PBE run on CuBS2 (I-42d) finished: shear elastic modulus = 64 GPa, Young's modulus of elasticity = 162 GPa
GW (G₀W₀@PBE) run on rock-salt CsF (Fm-3m) finished: calculated bandgap energy = 8.33 eV; vs experiment: band gap 10.0 eV
r²SCAN run on NiScP (P-6m2, hexagonal) finished: E_form = -1.26 eV atom⁻¹
MACE-MPA-0 (machine-learned potential) run on NiAl2 (P-3m1) (remark: without LO-TO splitting) finished: ω_max(Γ) = 305 cm^-1
r²SCAN run on Pd2NaSb2 (I4/mmm, tetragonal) finished: E_form = -0.44 eV atom⁻¹
r²SCAN run on WB5 (tungsten pentaboride) (P-6m2, hexagonal) finished: density = 8.02 g/cm³, energy relative to the most stable decomposition products = 31 meV atom⁻¹, cohesive energy per atom = 6.66 eV atom⁻¹, DOS(EF) = 0.17 per eV per atom
BLYP run on Pb2ZrTiO6 (Amm2), (010) surface, 16.0 Å film finished: calculated min. direct gap = 2.549 eV
PBEsol run on cristobalite-like boron orthophosphate, +0.5% biaxial strain in the (110) plane finished: atomic volume = 10.7 Å^3/atom; vs experiment: unstrained BPO4 (I-4): volume 10.38 Å³/atom (diffraction)
HSE06@PBE run on AlGaIn2P4 (P3m1, trigonal), (11-20) surface, 6.1 Å film finished: VBM depth below vacuum = 6.01 eV
VASP (PBEsol with hybrid band edges) run on germanium containing 10^18.78 gallium atoms per cm³ and grown at 900 °C finished: common logarithm of the number of holes per cubic centimeter = 18.78, solid solubility as log10(atoms/cm³) = 20.67
r²SCAN run on RhNiSi2 (Pmn2_1, orthorhombic) finished: bulk elastic modulus = 194 GPa
vdW-DF2 run on alpha-elemental boron (R-3m, rhombohedral), -3% biaxial strain in the (0001) plane (remark: doubtful) finished: me* = 0.94 m_0; vs experiment: unstrained B (β-rhombohedral, R-3m): electron mass 4.5 m_e
PET-OMAD-S (machine-learned potential) run on OsTe2 (osmium ditelluride) (Pa-3, cubic) (remark: without LO-TO splitting) finished: ω_max(Γ) = 201 cm^-1
r2SCAN+rVV10 run on HgRaPo2 (I4/mcm, tetragonal) finished: E_form = -0.89 eV atom⁻¹
Our DFT code (r2SCAN) run on CN-functionalized Si(111) surface strained by −2.3% finished: ionisation energy = 8.95 eV, electron affinity energy = 8.46 eV
r2SCAN+rVV10 run on LiUO5B (P-1, triclinic) finished: net spin moment = 0.00 μ_B/atom
r2SCAN's bands fitted to HSE06's (with spin-orbit coupling) run on Mo3Se2S4 (C2/c), temperature: 600, bands: hse06, doping: 21 finished: signed HSE06+SOC energy gap of the underlying bands (negative = overlap) = 1.57 eV
r2SCAN+rVV10 run on EuZnPBr (R-3m) finished: density = 5.53 g/cm³, energy relative to the most stable decomposition products = 48 meV atom⁻¹, cohesive energy per atom = 3.65 eV atom⁻¹, DOS(EF) = 0.11 per eV per atom
r2SCAN+rVV10 run on Co9S8 (Fm-3m), no spin finished: E_form = -0.45 eV atom⁻¹; vs experiment: Co9S8 (Fm-3m): formation enthalpy -197 kcal/mol, or -0.5025 eV/atom (298 K)
r²SCAN run on MgAuGe (Imm2), no spin finished: E_form = -0.29 eV atom⁻¹
PBEsol run on Sn2Mg3S2 (R-3m, rhombohedral) finished: density = 4.012 g/cm³, mean nearest-neighbour (NN) spacing = 2.634 Å, a-axis lattice constant = 6.146 Å, c = 14.21 Å, mean Mg-site bond distance (CN = 2) = 2.501 Å
r²SCAN run on TiK2P2 (P-4m2, tetragonal) finished: net spin moment = 0.00 μ_B/atom
PBEsol+DMFT at 600 K, paramagnetic run on Lu2MnS4 (Fd-3m), double counting: following, kelvin: 600 finished: calculated paramagnetic-phase band gap from dynamical mean-field theory = 2.2 eV, largest dynamically screened local magnetic moment along a single axis in the paramagnetic phase (DMFT) = 4.8 μB, maximum instantaneous local moment along a single axis (DMFT) = 4.80 μB
r²SCAN run on CdAl2S4 (cadmium aluminum sulfide) (P-42c, tetragonal) finished: calculated bandgap energy = 3.05 eV; vs experiment: CdAl2S4 (tetragonal, I-4): band gap 4.2 eV (approximate)
RPBE run on zinc-blende CdS (F-43m) finished: Hill shear modulus = 17.06 GPa, isotropic Young's modulus in the Voigt–Reuss–Hill (VRH) scheme = 45.49 GPa, elastic modulus C44 = 23.70 GPa, transverse elastic wave velocity in the polycrystal = 1.974 km/s, Debye temperature from elastic constants = 218.7 K; vs experiment: CdS (P63mc): shear modulus 15 GPa, transverse speed of sound 1.79 km/s; CdS (hexagonal, P63mc): Young's modulus 42 GPa (293 K, polycrystal average from single-crystal data), Debye temperature 215 K
r²SCAN run on Ga2Yb (P6_3/mmc, hexagonal) finished: density = 8.61 g/cm³, energy relative to the most stable decomposition products = -55 meV atom⁻¹, cohesive energy per atom = 3.24 eV atom⁻¹, DOS(EF) = 0.29 per eV per atom
PBEsol run on K2MgH4 (I4/mmm), +3.6% biaxial strain in the (001) plane, other dimensions held finished: static εr = 9.1
PBEsol run on BaPd (Cmcm) (remark: without LO-TO splitting) finished: ω_max(Γ) = 126 cm^-1
PET-MAD-S 1.6 (machine-learned potential) run on CuAu-type copper indium selenide, at 1 GPa finished: lowest optical phonon frequency at Γ (imaginary shown as negative) = 51.11 cm^-1
r2SCAN+U run on Ce2O3 (dicerium trioxide) (P-3m1, trigonal) finished: density = 6.87 g/cm³, energy relative to the most stable decomposition products = 24 meV atom⁻¹; vs experiment: density 6.86 g/cm³ (trigonal)
HSE06 run on WVNaO6 (Cm, monoclinic) finished: calculated smallest direct band-gap energy Eg,dir = 4.49 eV
r2SCAN+D3 run on Ba3PCl3 (Pm-3m) finished: density = 3.54 g/cm³, energy relative to the most stable decomposition products = 55 meV atom⁻¹